Calculated properties

## schafarzikite (FeSb$_{2}$O$_{4}$)
r2SCAN+D3 results
remark: D3 may have made this false
cell parameter a: 8.594 Å
length of lattice vector c: 5.854 Å
observed: a = 8.612, c = 5.917 Å

## Ga2PSb [R3m], +2.4% biaxial strain in the (0001) plane
r2SCAN results
cell parameter a: 4.200 Å
length of lattice vector c: 39.81 Å
calculated density: 4.787 g/cc
average nearest-neighbour interatomic distance: 2.473 Å
minimum first-shell coordination distance d$_{min}$ of Sb: 2.604 Å
largest Sb–ligand distance in the first coordination shell: 2.658 Å

## filled skutterudite EuOs$_{4}$Sb$_{12}$
r2SCAN+rVV10 results
cell parameter a: 9.336 Å
observed: a = 9.319 Å (X-ray diffraction)

## magnesium niobium oxide Mg$_{4}$NbO$_{5}$ [I4/m]
r2SCAN results
cell parameter a: 6.857 Å
length of lattice vector c: 4.197 Å
calculated density: 4.546 g/cc
average nearest-neighbour interatomic distance: 2.077 Å
average bond length from O to its 6 closest atoms: 2.148 Å

## ordered In$_{0.5}$Ga$_{0.5}$P [R3m]
r2SCAN results
cell parameter a: 4.014 Å
length of lattice vector c: 39.53 Å
calculated density: 4.454 g/cc
average nearest-neighbour interatomic distance: 2.423 Å

## Ti-Cu compound Ti$_{3}$Cu$_{4}$ [I4/mmm], +0.5% [001] uniaxial strain
r2SCAN results
cell parameter a: 3.109 Å
length of lattice vector c: 19.88 Å
calculated density: 6.877 g/cc
average nearest-neighbour interatomic distance: 2.573 Å
minimum first-shell coordination distance d$_{min}$ of Cu: 2.535 Å
largest Cu–ligand distance in the first coordination shell: 3.109 Å
observed: unstrained Ti3Cu4 (tetragonal, I4/mmm): a = 3.13, c = 19.94 Å

## AuCu3-type Pt$_{3}$Lu
optB86b-vdW results
cell parameter a: 4.054 Å
observed: a = 4.027 Å (diffraction)

## VH$_{4}$O$_{2}$Cl$_{2}$ [C2/m]
PBEsol results
remark: not the ground state
cell parameter a: 7.313 Å
cell parameter along the b axis: 8.610 Å
length of lattice vector c: 3.600 Å
calculated density: 2.361 g/cc
average nearest-neighbour interatomic distance: 1.369 Å
β (conventional cell): 101.6 °

## Ta-Ru-Al compound TaRu$_{5}$Al$_{4}$ [P-1]
r2SCAN results
cell parameter a: 4.277 Å
cell parameter along the b axis: 5.237 Å
length of lattice vector c: 6.739 Å

## In5AsSb4 [R3m]
r2SCAN results
cell parameter a: 4.576 Å
length of lattice vector c: 56.02 Å
calculated density: 5.571 g/cc
average nearest-neighbour interatomic distance: 2.778 Å

## ordered In$_{0.125}$Ga$_{0.5}$Al$_{0.375}$N [Pm]
HSE06 results
cell parameter a: 5.548 Å
cell parameter along the b axis: 3.191 Å
length of lattice vector c: 10.35 Å

## Pt4AgPdGe2 [Cm]
PBEsol results
cell parameter a: 7.618 Å
cell parameter along the b axis: 7.777 Å
length of lattice vector c: 5.562 Å
calculated density: 15.58 g/cc
average nearest-neighbour interatomic distance: 2.515 Å
β (conventional cell): 132.5 °

## Hg2Zn5S7 [I-4m2], -3% biaxial strain in the (001) plane
HSE06 results
cell parameter a: 3.799 Å
length of lattice vector c: 40.76 Å
calculated density: 5.378 g/cc
average nearest-neighbour interatomic distance: 2.380 Å
minimum first-shell coordination distance d$_{min}$ of S: 2.335 Å
largest S–ligand distance in the first coordination shell: 2.532 Å

## B2 PtSc
vdW-DF2 results
cell parameter a: 3.379 Å
observed: a = 3.268 Å (CsCl type)

## In2GaAl2N5 [I-4m2]
r2SCAN results
cell parameter a: 3.273 Å
length of lattice vector c: 23.34 Å
calculated density: 5.621 g/cc
average nearest-neighbour interatomic distance: 1.974 Å

## Ru-Rh-Co compound Ru$_{3}$Rh$_{2}$Co$_{5}$ [P3m1], Fe$_{Ru}$ center (site 3 of 3), 11.1% Fe substitution
r2SCAN results
cell parameter a: 2.620 Å
length of lattice vector c: 20.70 Å
mean dopant–neighbour distance over the 12 closest atoms: 2.606 Å
change in cell volume per atom: -0.367 %